{"formula": "Ga1 Mg2 N4 P1(010) surface", "sg": "Pmn2_1", "case": "top layer 2 Mg, then 2 N, from the bulk band edges", "xc": "HSE06 hybrid DFT", "E_vac − E_VBM [eV]": 5.06}
{"formula": "Cu2 S1 Se3 Si1 Zn1(010) surface", "sg": "Cm", "case": "film 11.5 angstroms in thickness", "xc": "HSEsol", "E_vac − E_VBM [eV]": 6.08}
{"formula": "CsZnAs", "sg": "C2/m", "case": "(010) surface, 4.2 Å film", "xc": "HSE06 hybrid DFT", "E_vac − E_VBM [eV]": 3.37}
{"formula": "rhombohedral K2Sn2O3", "sg": "R-3m", "case": "(0001) surface, ending in half a plane of K over Sn, from the bulk band edges", "xc": "HSE06 hybrid DFT", "E_vac − E_VBM [eV]": 2.75}
{"formula": "MnSc2S4", "sg": "Fd-3m", "case": "(111) surface, ending in half a plane of Sc over Mn and 3 S, from the bulk band edges", "xc": "HSE06 hybrid DFT", "E_vac − E_VBM [eV]": 5.66}
{"formula": "AgAl3As2Se2", "sg": "P-4m2", "case": "(001) surface, ending in half a plane of Ag over Se, from the bulk band edges", "xc": "r2SCAN meta-GGA", "E_vac − E_VBM [eV]": 5.04}
{"formula": "Ca1 O3 Sn1(110) surface", "sg": "Imma", "case": "top layer half a layer of CaO, then O, from the bulk band edges", "xc": "r2SCAN meta-GGA", "E_vac − E_VBM [eV]": 6.73, "lab value": "Ca1 O3 Sn1 (Pnma): surface ionisation energy 8.305 eV (film, 12 nm, in situ UPS)"}
{"formula": "H2 O2 P1 Rb1(001) surface", "sg": "Pnma", "case": "top layer 2 H, then Rb, from the bulk band edges", "xc": "HSE06 hybrid DFT", "E_vac − E_VBM [eV]": 6.56}
{"formula": "Cu1 Ga1 S4 Sn1(100) surface", "sg": "I-4", "case": "top layer half a layer of S, then half a layer of S and CuGaSn, from the bulk band edges", "xc": "r2SCAN meta-GGA", "E_vac − E_VBM [eV]": 6.06}
{"formula": "Mg2 Pb3 S3 Se2(11-20) surface", "sg": "R-3m", "case": "film 4.0 angstroms in thickness", "xc": "r2SCAN meta-GGA", "E_vac − E_VBM [eV]": 5.51}
{"formula": "Hg1 Se4 Zn3(010) surface", "sg": "Pmn2_1", "xc": "r2SCAN+rVV10", "E_vac − E_VBM [eV]": 5.82}
{"formula": "Hg5 Se1 Te4(11-20) surface", "sg": "R3m", "xc": "r2SCAN+rVV10", "E_vac − E_VBM [eV]": 5.11}
{"formula": "Mo2S2SeTe", "case": "As substituting for S (site 2 of 2) in a sheet, 12.5% As", "xc": "r2SCAN+rVV10", "remark": "doubtful", "E_vac − E_VBM [eV]": 5.26}
{"formula": "Ba1 O3 Zr1(010) surface", "sg": "Imma", "case": "top layer ZrO2, then BaO, from the bulk band edges", "xc": "r2SCAN meta-GGA", "E_vac − E_VBM [eV]": 5.70}
{"formula": "Bi3In5S12", "sg": "C2/m", "case": "(100) surface, ending in S over S and In, from the bulk band edges", "xc": "HSE06 hybrid DFT", "E_vac − E_VBM [eV]": 6.82}
{"formula": "Ag2 Ba1 Se4 Si1(100) surface", "sg": "I-42m", "case": "top layer 2 Se, then BaAg2Si, from the bulk band edges", "xc": "r2SCAN+rVV10", "E_vac − E_VBM [eV]": 4.80}
{"formula": "CuZn2GaTe4", "sg": "I-42m", "case": "(001) surface, ending in half a plane of Zn over 2 Te, from the bulk band edges", "xc": "HSE06 hybrid DFT", "E_vac − E_VBM [eV]": 5.11}
{"formula": "C10H18Cu2N4O10(100) surface", "sg": "P-1", "case": "top layer H (out of CuH2C), then H (out of HO2), N (out of NH), H (out of NH), 2 O (out of HO2), CuHC (out of CuH2C) and H, from the bulk band edges", "xc": "r2SCAN+rVV10", "E_vac − E_VBM [eV]": 5.23}
{"formula": "Cu2MgSnTe4", "sg": "I-4", "case": "(103) surface, ending in Te over Mg, from the bulk band edges", "xc": "HSE06 hybrid DFT", "E_vac − E_VBM [eV]": 4.97}
{"formula": "Ge1 Mg6 Sn2(001) surface", "sg": "Immm", "case": "top layer Mg2Sn, then Mg2Ge, from the bulk band edges", "xc": "r2SCAN meta-GGA", "E_vac − E_VBM [eV]": 4.04}
{"formula": "C1 S1 Sc1 Y1(11-20) surface", "sg": "P6_3mc", "case": "film 8.9 angstroms in thickness", "xc": "optPBE-vdW", "E_vac − E_VBM [eV]": 4.06}
{"formula": "La3SbO7", "sg": "Cmcm", "case": "(001) surface, ending in La2O3 over 2 O, from the bulk band edges", "xc": "r2SCAN meta-GGA", "E_vac − E_VBM [eV]": 4.29}
{"formula": "Mg2MnCl6", "case": "sheet", "xc": "r2SCAN+rVV10", "E_vac − E_VBM [eV]": 6.92}
{"formula": "Ba1 Hf2 O5(001) surface", "sg": "C2/m", "case": "top layer half a layer of Ba, then O, from the bulk band edges", "xc": "HSE06 hybrid DFT", "E_vac − E_VBM [eV]": 4.85}
{"formula": "Ba1 Ge1 Mg1 N3 Na1(110) surface", "sg": "C2/m", "xc": "r2SCAN meta-GGA", "E_vac − E_VBM [eV]": 2.54}
{"formula": "Pr2NBi", "sg": "P4/nmm", "case": "(100) surface, 4.6 Å film", "xc": "r2SCAN meta-GGA", "E_vac − E_VBM [eV]": 3.19}
{"formula": "Cr3 La2 Mo1 O12 Sr2(001) surface", "sg": "C2/m", "case": "top layer half a layer of Cr, then O, from the bulk band edges", "xc": "HSE06 hybrid DFT", "E_vac − E_VBM [eV]": 3.39}
{"formula": "Na2Cu(SO4)2·2H2O(100) surface", "sg": "P2_1/c", "case": "top layer half a layer of CuO2, then H, from the bulk band edges", "xc": "HSE06 hybrid DFT", "E_vac − E_VBM [eV]": 8.08}
{"formula": "Cr1 S3 Sc1(0001) surface", "sg": "R-3", "case": "top layer Sc, then 3 S, from the bulk band edges", "xc": "r2SCAN meta-GGA", "E_vac − E_VBM [eV]": 7.37}
{"formula": "O4 Rh1 Sb1(010) surface", "sg": "P2_1/c", "case": "film 9.2 angstroms in thickness", "xc": "GGA-PBEsol", "E_vac − E_VBM [eV]": 6.25}
{"formula": "3R-TaSe2(0001) surface", "case": "top layer Se, then Ta, from the bulk band edges", "xc": "r2SCAN+rVV10", "E_vac − E_VBM [eV]": 5.61}
{"formula": "Nb1 Nd1 O4(110) surface", "sg": "C2/c", "case": "top layer NdO, then O, from the bulk band edges", "xc": "HSE06 hybrid DFT", "remark": "4f levels left out", "E_vac − E_VBM [eV]": 6.01}